Computed values

According to DFT-PBEsol, Ca6IrAg5 (space group Cmmm) has a volume of 23.1 Å³/atom.

At the r²SCAN+rVV10 level, C15H17ClN2 (space group P-1, No. 2) shows a volume of 8.9 Å³/atom.

At the DFT-r2SCAN level, BeRu2W (space group Fm-3m, No. 225) shows a volume of 13.1 Å³/atom.

At the DFT-r2SCAN level, Sc2CuSn (space group F-43m) shows a volume of 19.9 Å³/atom.

At the SCAN+rVV10 level, InGa2P2Bi (space group Cm) shows a volume of 25.0 Å³/atom.

At the SOGGA level, WCrZn2N4 (space group P3m1, No. 156) (m/n superlattice, m = 1, n = 1) shows a volume of 9.8 Å³/atom.

At the DFT-r2SCAN level, In2CuCa (space group Cmcm, No. 63) shows a volume of 22.1 Å³/atom. In experiments on In2CuCa (Cmcm), the volume is 22.09 Å³/atom (diffraction).

At the DFT-r2SCAN level, a random substitutional alloy of GexTi1−xO2 (x = 0.619) (space group P42/mnm, No. 136) shows a volume of 9.7 Å³/atom.

According to PET-OMat-S (machine-learned potential), BiIr2SbP2 (space group P21, No. 4) has a volume of 19.6 Å³/atom.

At the r²SCAN+rVV10 level, LaRbCl4 (space group Pnma, No. 62) shows a volume of 27.3 Å³/atom.

At the r²SCAN+U level, NiGeO2 (space group P1, No. 1) shows a volume of 12.6 Å³/atom.

At the DFT-r2SCAN level, Zn2YBaGe2 (space group P63/mmc, No. 194) shows a volume of 23.6 Å³/atom.

At the DFT-r2SCAN level, Nb2HgPb3O9 (space group Cm, No. 8) shows a volume of 14.9 Å³/atom.

According to DFT-r2SCAN, GaLuO3 (space group P63cm, No. 185) has a volume of 11.8 Å³/atom.

According to r²SCAN+rVV10, AlScP (space group Pnma, No. 62) has a volume of 16.6 Å³/atom.

According to HSE06+D3(BJ), ZrTaSe2Te2 (space group P-3m1) (at 0.5 GPa) has a volume of 23.5 Å³/atom.

At the r²SCAN+rVV10 level, C14H13NO6Zn (space group P-1) shows a volume of 9.3 Å³/atom.

According to DFT-r2SCAN, IrCo (space group P4/mmm, No. 123) has a volume of 12.6 Å³/atom.

At the MACE-MPA-0 (machine-learned potential) level, Co3GdB2 (space group P6/mmm, No. 191) shows a volume of 10.9 Å³/atom. Measurements on it find a volume of 11.15 Å³/atom (diffraction).

At the DFT-HSE06 level, Cu2Ge2Te3 (space group R-3m) shows a volume of 23.5 Å³/atom.

According to r²SCAN+rVV10, AuInSe2 (space group Fdd2) has a volume of 27.1 Å³/atom.

According to DFT-PBEsol, FeLaMg2Ba (space group P4/mmm, No. 123) has a volume of 27.3 Å³/atom.

According to DFT-r2SCAN, Zn5PtCa2 (space group Cmcm, No. 63) has a volume of 19.1 Å³/atom.

At the rev-vdW-DF2 level, HfPtSe4 (space group C2/m) shows a volume of 23.5 Å³/atom.

At the MACE-MPA-0 (machine-learned potential) level, FeInB2O6 (space group R-3, No. 148) (ε_[11-20] = +1%, uniaxial) (remark: not the ground state) shows a volume of 10.1 Å³/atom.

According to DFT-PBEsol, GaNiAuPt (space group P4/nmm, No. 129) has a volume of 14.1 Å³/atom.

According to HSEsol, CuAl (space group P6/mmm, No. 191) has a volume of 14.8 Å³/atom. In experiments on CuAl (C2/m), the volume is 14.03 Å³/atom (diffraction).

At the DFT-r2SCAN level, Y2Rh3Zn (space group R-3m) shows a volume of 17.6 Å³/atom.

At the DFT-r2SCAN level, AlIn2AgTe4 (space group P3m1, No. 156) shows a volume of 33.9 Å³/atom.

According to SevenNet-l3i5 (machine-learned potential), SnMgGeO3 (space group Cm, No. 8) (remark: doubtful: it relaxed to a cell whose proportions differ from the given one's by over 8%) has a volume of 17.7 Å³/atom.

According to MACE-MPA-0 (machine-learned potential), PbLa2MgO6 (space group R-3, No. 148) has a volume of 13.9 Å³/atom.

According to DFT-r2SCAN, Dy3InN (space group Pm-3m) has a volume of 22.0 Å³/atom. When it is measured, the volume is 21.92 Å³/atom (diffraction).